Q: What does r²SCAN give for monoclinic Al9 B1 O19 Si2 in Cm, No. 8 (remark: without LO-TO splitting)?
A: The highest optical phonon frequency at Γ is 1359 1/cm.

Task: estimate the r²SCAN result for orthorhombic Ag1 Ba1 O9 P3 in P2_12_12_1, No. 19 (remark: without LO-TO splitting).
Answer: highest optical phonon frequency at Γ 1275 1/cm

Task: estimate the r²SCAN result for cubic Al2 Cd3 O12 Si3 in Ia-3d, No. 230 (remark: without LO-TO splitting).
Answer: highest optical phonon frequency at Γ 1004 1/cm

Q: What does GGA-PBEsol give for AgF3 in P6322 (on the lattice of CuF3) (remark: without LO-TO splitting)?
A: The highest optical phonon frequency at Γ is 620 1/cm.

Q: What does GGA-PBEsol give for rhombohedral La2 S3 in R-3, No. 148 (remark: without LO-TO splitting)?
A: The highest optical phonon frequency at Γ is 306 1/cm.

Q: What does r²SCAN give for CuMoO4-III (remark: without LO-TO splitting)?
A: The highest optical phonon frequency at Γ is 874 1/cm.

Task: estimate the PET-OMat-S+D3(BJ) (machine-learned potential) result for rocksalt CaO in Fm-3m, No. 225 (-3% [110] uniaxial strain) (remark: without LO-TO splitting).
Answer: highest optical phonon frequency at Γ 302 1/cm
In experiments on unstrained CaO (Fm-3m), the highest zone-centre phonon is 295 cm⁻¹ (infrared dielectric response).

Task: estimate the GGA-PBEsol result for monoclinic La6 S1 Sb3 Se2 in C2/m, No. 12 (+3% [010] uniaxial strain) (remark: without LO-TO splitting).
Answer: highest optical phonon frequency at Γ 199 1/cm

Q: What does r2SCAN+D3(BJ) give for trigonal Al2 Ge1 O6 Zn1 in P-3m1, No. 164 (remark: doubtful; without LO-TO splitting)?
A: The highest optical phonon frequency at Γ is 964 1/cm.

Q: What does PET-OMat-S (machine-learned potential) give for trigonal Al8 Ba1 Y3 in P3m1, No. 156 (remark: without LO-TO splitting)?
A: The highest optical phonon frequency at Γ is 344 1/cm.

Q: What does r²SCAN give for Sc2Hf2BiSb in I4mm (remark: without LO-TO splitting)?
A: The highest optical phonon frequency at Γ is 212 1/cm.

Q: What does SevenNet-l3i5 (machine-learned potential) give for Pb2AlNbO6 in Fm-3m (remark: without LO-TO splitting)?
A: The highest optical phonon frequency at Γ is 782 1/cm.